Simulation summary

| compound | symmetry | system | observed | functional | bulk modulus K [GPa] |
|---|---|---|---|---|---|
| Al3GaAs4 | P-43m | - | - | PET-OMAD-S (machine-learned potential) | 66 |
| Ba₃Ru₂As₂F₄ | I4/mmm | - | - | r²SCAN | 75 |
| rock-salt KCl | Fm-3m | - | bulk modulus = 17.5 GPa (rocksalt, 298 K, isothermal, from compiled compressibilities) | LDA | 24 |
| KMo₂O₄ | P1̄ | - | - | r2SCAN+rVV10 | 104 |
| Au | Fm-3m | - | bulk modulus = 166 GPa (approximate) | GGA-PBEsol | 176 |
| zincblende cadmium(II) telluride | F4̄3m | at p = 3 GPa | CdTe (cubic ZnS type, F-43m) at ambient pressure: bulk modulus = 42 GPa (mean cation polyhedral modulus, equals crystal's by symmetry) | GGA-PBEsol | 55 |
| Ga3NPAs | P3m1 | - | - | SevenNet-l3i5 (machine-learned potential) | 76 |
| ordered Ga₀.₅In₀.₅As | I4̄2d | - | - | GGA-PBEsol | 62 |
| rosiaite-type strontium metaantimonate | - | - | - | GGA-PBEsol | 98 |
| Ti₂HfCN₂ | I4mm | - | - | GGA-PBEsol | 274 |
| barium thorium oxide (BaThO₃) | Imma | - | - | r²SCAN | 117 |
| B2 IrAl | Pm-3m | at 10 GPa | - | GGA-PBEsol | 294 |
| ordered Rb₀.₅Na₀.₅SiH₃ | Cm | - | - | r²SCAN | 10 |
| rocksalt yttrium monoselenide | Fm3̄m | - | bulk modulus = 82 GPa (powder, high-pressure energy-dispersive XRD) | PET-OMAD-S (machine-learned potential) | 77 |
| ordered Mg₀.₅Zn₀.₅O | P4/mmm | +2.4% (001) biaxial strain | - | GGA-PBEsol | 152 |
| Ti₂Ta₃Ru₅ | R3̄m | - | - | GGA-PBE | 238 |